DFT results

| crystal | space group | system | method | result | experimental value |
|---|---|---|---|---|---|
| brucite MgH2O2 | - | at a pressure of 6 GPa | r2SCAN+D3(BJ) | average volume per atom 7.1 Å³/atom | MgH2O2 (P-3m1) at ambient pressure: volume = 8.15 Å³/atom (diffraction) |
| InGaAlAs3 | Imm2, orthorhombic | (010) face, 6.2 Å slab | WC | computed smallest valence-to-conduction band gap at the same k-point 0.765 eV | - |
| GaBP2 | P3m1, trigonal | - | LDA | frequency of the lowest Γ-point optical mode (negative values denote imaginary frequencies) 118.8 1/cm | - |
| BaSnS2 | P21/m, monoclinic | - | vdW-DF-cx | enthalpy of formation -1.33 eV/atom | - |
| SnCuO2 | P4mm | sheet, 2 layers | LDA | cleavage energy Ecl 0.45 J/m^2 | - |
| CeAu4Si12 | Im-3, cubic | - | r2SCAN | ρ_calc 6.90 g/cc; ΔE vs. competing phases 96 meV atom⁻¹; E_coh 4.45 eV/atom; total DOS at the Fermi energy 0.15 per eV per atom | - |
| PbAs2O6 | P-31m, trigonal | - | r2SCAN | average volume per atom 12.7 Å³/atom | - |
| TaFeB | P-62m, hexagonal | - | r2SCAN | average volume per atom 11.0 Å³/atom | - |
| HfZrCO | P4/mmm, tetragonal | - | SevenNet-0 (machine-learned potential) | B0 268 GPa | - |
| Ba2CuO2Br | R-3m, rhombohedral | - | HSE06 | computed direct band gap 3.82 eV | - |
| KRhS2 | R-3m, rhombohedral | - | PBE | enthalpy of formation -0.78 eV/atom | - |
| ZnTe | F-43m | - | PBE+SOC | directionally averaged hole effective mass (harmonic mean) 0.155 m_e | hole mass = 0.6 m_e (zincblende) |
| CoO(OH) | R3m | - | r2SCAN | ρ_calc 4.97 g/cc; ΔE vs. competing phases -26 meV atom⁻¹; E_coh 4.43 eV/atom | CoO(OH) (R-3m): density = 4.6 g/cm³ |
| BeZnSeTe | P3m1 | +1.5% biaxial strain in the (0001) plane, other dimensions held | PBEsol | computed E_gap 1.22 eV | - |
| Pd3Te2 | Cmcm, orthorhombic | - | r2SCAN | ρ_calc 9.62 g/cc; ΔE vs. competing phases 63 meV atom⁻¹; E_coh 3.70 eV/atom; total DOS at the Fermi energy 0.53 per eV per atom | density = 9.87 g/cm³ (Rh3Te2 type, X-ray density, X-ray diffraction) |
| Pb4MgIn2O8 | P-1 | - | r2SCAN | static dielectric constant κ 17.4 | - |
| SiClF2 | P-1 | - | r2SCAN+rVV10 with independent particles and HSE06's gap | ion-clamped dielectric constant within the independent-particle approximation (IPA) 2.68; Abbe's number 8.0; spread in the absorption edge across light polarizations 3.28 eV; theoretical maximum solar cell efficiency for a film 500 nm thick 5.5 %; absorption coefficient at 589 nm 0.00 per μm | - |
| BiPdSe | P213 | - | r2SCAN+rVV10 | average volume per atom 22.5 Å³/atom | - |
| Nb2BAs | P63/mmc, hexagonal | in the Nb2CAs lattice | revPBE | computed E_gap 0.00 eV | - |
| CuIr | P-3m1, trigonal | in the RuIr lattice | PBEsol | density of states within about 0.2 eV of the Fermi energy 0.904 states/eV per atom; average electron speed at the Fermi level 3.920 10⁵ m/s; free-carrier plasma energy averaged over all directions 6.005 eV; in-plane Drude plasma frequency 6.137 eV; ħω_p,c 5.733 eV; directionally averaged resistivity–mean free path product 7.238 10⁻¹⁶ Ω m² | - |
| NiRu | P4/mmm, tetragonal | - | PET-OMat-S (machine-learned potential) | frequency of the lowest Γ-point optical mode (negative values denote imaginary frequencies) 180.5 1/cm | - |
| hexagonal tungsten carbide | - | at a pressure of 5 GPa | r2SCAN | frequency of the lowest Γ-point optical mode (negative values denote imaginary frequencies) 585.4 1/cm; phonon contribution to the basal-plane electrical resistivity at room temperature 12.07 μΩ cm; phonon-induced electrical resistivity in the c direction at room temperature 11.86 μΩ cm; electron-phonon mass enhancement parameter λ 0.156; electronic MFP λe (T = 300 K) 26.22 nm | WC (P-6m2) at ambient pressure: resistivity = 19 μΩ cm; WC (hexagonal, P-6m2) at ambient pressure: resistivity = 20 μΩ cm (293 K) |
| Sr2MnTcO6 | Fm-3m | - | r2SCAN | maximum local moment m_max 2.32 μB; magnetization 0.01 T; modulus of the electron spin polarization P(EF) 39 %; energetic preference for ferromagnetism over the lowest-lying alternative ordering -246.4 meV per magnetic atom | - |
| NbSeSBr2 | C2/m, monoclinic | free-standing 2D crystal, 2-layer-thick film | r2SCAN+D3(BJ) | cleavage energy Ecl 0.28 J/m^2 | - |
| Pa5U2N12 | P-1, triclinic | - | PBE | ρ_calc 10.85 g/cc; ΔE vs. competing phases -47 meV atom⁻¹; E_coh 7.45 eV/atom; total DOS at the Fermi energy 0.32 per eV per atom | - |
| Y2Co3Zn14 | R-3m, rhombohedral | - | r2SCAN | magnetic moment 0.00 μB per atom | - |
| Na2CuO2 | Immm, orthorhombic | - | r2SCAN | ρ_calc 3.64 g/cc; E_coh 3.57 eV/atom | - |
| Ti4NiH5 | Cmc21, orthorhombic | - | r2SCAN | minimum optical vibrational frequency 35 1/cm; highest Γ-point phonon frequency without LO–TO splitting 1419 1/cm; in-phase vibration frequency of H and its periodic replicas 1267 1/cm | - |
| Ba3SnTa2O9 | P63/m | - | r2SCAN+rVV10 | ρ_calc 7.11 g/cc; ΔE vs. competing phases 143 meV atom⁻¹; E_coh 6.49 eV/atom | - |
| Ca6GaAsO2 | Fm-3m, cubic | (211) face | r2SCAN | WF 2.53 eV | - |
| titanium dichloride (TiCl2) | Fm-3m, cubic | - | PBEsol | frequency of the lowest Γ-point optical mode (negative values denote imaginary frequencies) 192.8 1/cm | - |
| RbCuO2 | Pmmm | - | r2SCAN+rVV10 | magnetic moment 0.00 μB per atom | - |